First-principles data

DFT-r2SCAN run on Mg₆CuZn [I4/mmm] finished: mean interband ε2 from 800 to 2500 nm = 46
DFT-r2SCAN run on CaMg₂Ni₉ [R-3m] finished: nearest neighbours (Ni–Ni) = 2.38 Å, nearest neighbours (Ca–Ni) = 2.78 Å, nearest neighbours (Mg–Ni) = 2.78 Å
DFT-r2SCAN run on Cs₃PtH₅ [P4/mbm] finished: hole mass (in the ab plane) = 0.79 m_e, hole mass (along c) = 0.81 m_e
r2SCAN+D3(BJ) run on NaNbS2 [P-6m2], -3% biaxial strain in the (0001) plane, other dimensions held finished: electron effective mass = 0.49 m_e
DFT-r2SCAN run on ScMo₃Fe₈ [P3m1] finished: log moment slope with log volume = 1.04, hydrostatic bulk modulus = 172 GPa
DFT-r2SCAN run on CuZn3Ga [Cmcm] finished: volume = 14.3 Å³/atom
DFT-r2SCAN run on Ca₂PtAuAl₄ [Amm2] finished: plasma frequency = 4.73 eV, rms Fermi velocity = 6.85 ×10⁵ m/s, resistivity times mean free path = 16.0 ×10⁻¹⁶ Ω m², lowest plasma frequency = 4.06 eV, highest plasma frequency = 5.34 eV, resistivity times mean free path along best axis = 13.6 ×10⁻¹⁶ Ω m²
r2SCAN with HSE06 band edges run on HgP2 [Pna21], P vacancy, site 4a at 0.01 0.73 0.15 (remark: further charges may be stable) finished: unpaired electrons (charge +1) = 0.00, unpaired electrons (charge 0) = 1, unpaired electrons (charge -1) = 0.00
DFT-r2SCAN run on LaCoRhSi₂ [I-4m2] finished: field gradient Vzz (La) = -6.64 ×10²¹ V/m², field gradient's asymmetry (La) = 0.06, quadrupole coupling size (La) = 33.1 MHz, highest NQR line (La) = 7.09 MHz, field gradient Vzz (Co) = -1.39 ×10²¹ V/m², field gradient's asymmetry (Co) = 0.05
DFT-r2SCAN run on ScTi₂B₆ [P6/mmm] finished: bulk modulus = 236 GPa
r2SCAN shifted to the HSE06 gap run on MgCdSnO4 [Imma] finished: onset of direct absorption at 1 per μm = 3.33 eV, calculated onset above band gap = 0.10 eV, onset of direct absorption at 10 per μm = 4.19 eV, direct absorption at 589 nm = 0.00 per μm, efficiency of an ideal solar cell 0.5 μm thick by direct absorption = 2.1 %
r2SCAN+rVV10 run on MoSeS [P-3m1], at 600 K finished: cubic forces at classical thermal displacements percent of harmonic = 16, four phonon percent of heat carrying phonons scattering = 3, tunnelling percent of conductivity = 0.00
r2SCAN with HSE06 band edges run on AgZnPS₄ [Pna2₁], Zn antisite on the S site, lattice site 4a (0.11 0.75 0.33), growth environment most favourable for its incorporation finished: formation energy with Fermi level at valence band top (charge -2) = 7.30 eV, formation energy with Fermi level at valence band top (charge -3) = 10.76 eV
DFT-r2SCAN run on La₂CoRh₂Ni [C2/m] finished: shortest distance from Co to its first shell of neighbours = 2.569 Å, longest distance from Co to its first shell of neighbours = 2.640 Å
DFT-r2SCAN run on YZr₄N₄(001) slab [I4/m] finished: surface energy = 1.52 J/m2
r2SCAN+rVV10 run on Na₂GaAlSe₄ [I-4] finished: calculated band gap = 2.81 eV
r2SCAN+U run on MoO₂Te [P-1] finished: log moment slope with log volume = 0.28, hydrostatic bulk modulus = 105 GPa
r2SCANh run on MgBeS₂ [Pna2₁] finished: magnetic moment = 0.00 μB/atom
DFT-r2SCAN run on Co₂Ga₂Ge(10-10) slab [P-3m1], top layer a half layer of Ge, then CoGa finished: outer atoms move out from slab middle (Ge) = -0.09 Å
DFT-HSE06 run on alpha-quartz SiO2 [P3221], B on Si's site next to N on O's site (remark: another spin is within 0.1 eV) finished: net spin moment (charge 0) = 2 μB
DFT-HSE06 run on PbTcO3 [R-3c] finished: calculated least direct gap = 2.59 eV
DFT-r2SCAN run on amorphous ZrB (atomic ratio Zr:B = 70:30) (remark: a learned potential made the glass) finished: density = 6.179 g/cm³, mean coordination = 11.437, mean bond length = 2.926 Å, formation energy = -0.209 eV/atom
DFT-r2SCAN run on Cs₄RbZn₃F₁₂ [Im-3m] finished: site moments (Zn) = 0.11 μB
DFT-r2SCAN run on Zr₃MoCN₃ [P4/mmm] finished: density of states within about 0.2 eV of the Fermi level = 0.465 states/eV per atom
HSEsol run on Ti₄Ag [I4/mmm] finished: volume = 16.7 Å³/atom
DFT-r2SCAN run on Na₃RhCl₆ [P-31c] finished: rms displacement at 298 K (Na, c) = 0.173 Å, rms displacement at 298 K (Na, perpendicular to c) = 0.160 Å, rms displacement at 298 K (Rh, c) = 0.129 Å, rms displacement at 298 K (Rh, perpendicular to c) = 0.118 Å, rms displacement at 298 K (Cl, c) = 0.160 Å, rms displacement at 298 K (Cl, perpendicular to c) = 0.158 Å
DFT-HSE06 run on Sc₀.₅In₀.₅NbO₄ [P2/c], random alloy finished: gaps to the conduction edge at other points (near k = (0.44, 0, 0.47)) = 5.31 eV, gaps to the conduction edge at other points (near k = (0.49, 0.5, 0.25)) = 5.40 eV, gaps to the conduction edge at other points (near k = (0.37, 0, 0.05)) = 5.44 eV, gaps to the conduction edge at other points (near k = (0.49, 0.31, 0.03)) = 5.45 eV, gaps to the conduction edge at other points (zone-boundary point k = (0.5, 0, 0)) = 5.49 eV
DFT-HSE06 run on CuCNS [P6₃mc] finished: calculated smallest direct gap = 3.613 eV [expt.: CuCNS (rhombohedral beta-CuCNS, R3m): smallest direct gap = 3.84 eV (film, UV-vis absorption)]
DFT-r2SCAN run on V₂FeRh [P4/mmm] finished: elastic constant (C11) = 251 GPa, elastic constant (C12) = 90.2 GPa, elastic constant (C13) = 141 GPa, elastic constant (C33) = 249 GPa, elastic constant (C44) = 105 GPa, elastic constant (C66) = 88.5 GPa
DFT-r2SCAN run on SrMg₃TiN₄ [Cm] finished: field gradient Vzz (Sr) = 5.71 ×10²¹ V/m², field gradient's asymmetry (Sr) = 0.85, quadrupole coupling size (Sr) = 42.1 MHz, highest NQR line (Sr) = 6.59 MHz, field gradient Vzz (Ti) = 4.26 ×10²¹ V/m², field gradient's asymmetry (Ti) = 0.53
DFT-r2SCAN run on WMoRu₃Co₃ [P-6m2], Ni-for-Ru substitution, 1 out of 9 finished: density of states within about 0.4 eV of the Fermi level = 0.789 states/eV per atom
DFT-HSE06 run on Sc₃InS₆ [R3], H interstitial finished: transition level above valence band (+1/-1) = 2.27 eV, transition level below conduction band (+1/-1) = 0.14 eV